Ag2PdS2 (Cmc21, orthorhombic) was studied in HSE06 hybrid DFT (remark: doubtful: it relaxed to a cell whose proportions differ from the given one's by over 8%), where its average electron effective mass equals 0.29 m_0.
a (101)-oriented NiCu2Al3 surface (P4/mmm, tetragonal) (11.2 Å slab) was studied in HSE03, where its calculated bandgap equals 0.0 eV.
Within r2SCAN meta-GGA, Ba2Pd3PtAs4 (P-4m2, tetragonal) is found to have an ε″ (interband, 0.5 eV) of 45, an ε″ (interband, 0.75 eV) of 31, an ε″ (interband, 1 eV) of 29, an ε″ (interband, 1.25 eV) of 23, an ε″ (interband, 1.5 eV) of 14 and an ε″ (interband, 2 eV) of 7.4.
The (101) surface of Ho6Co2Al (Immm) (ending in half a plane of Al over Co) was studied in r2SCAN meta-GGA (remark: 4f moments left out), where its site-projected magnetic moment of the outermost Co atoms equals 1.03 μ_B.
anorpiment (As2S3) was studied in r2SCAN+rVV10, where its shear modulus equals 6.5 GPa, its Young's modulus equals 17.3 GPa, its Poisson's ratio σ equals 0.34, its mass per unit volume equals 3.31 g/cm³, its bulk modulus −V(∂P/∂V) equals 16.6 GPa and its A_U equals 20. When As2S3 (amorphous) is measured, the shear modulus is 6 GPa. When As2S3 (amorphous, glass) is measured, the Young's modulus is 16 GPa and the Poisson's ratio is 0.296. When As2S3 (monoclinic alpha (orpiment), P21/c) is measured, the bulk modulus is 13.3 GPa (300 K, high-pressure powder XRD). When As2S3 (orpiment, P21/c) is measured, the density is 3.49 g/cm³ (from X-ray cell).
Within r2SCAN meta-GGA, Al(H2PO2)3 (C2/c, monoclinic) is found to have a calculated direct gap E_g^dir of 6.44 eV.
Within r2SCAN meta-GGA, Ca2Y2O5 (P21/m, monoclinic) is found to have a volume per atom of 14 Å3/atom.
Within r2SCAN meta-GGA, La3RhPt (P21/m, monoclinic) is found to have a shear modulus of 17.7 GPa, a Young's modulus of 48.1 GPa, a Poisson's ratio σ of 0.36, a mass per unit volume of 8.06 g/cm³, a bulk modulus −V(∂P/∂V) of 57.0 GPa and an A_U of 0.49.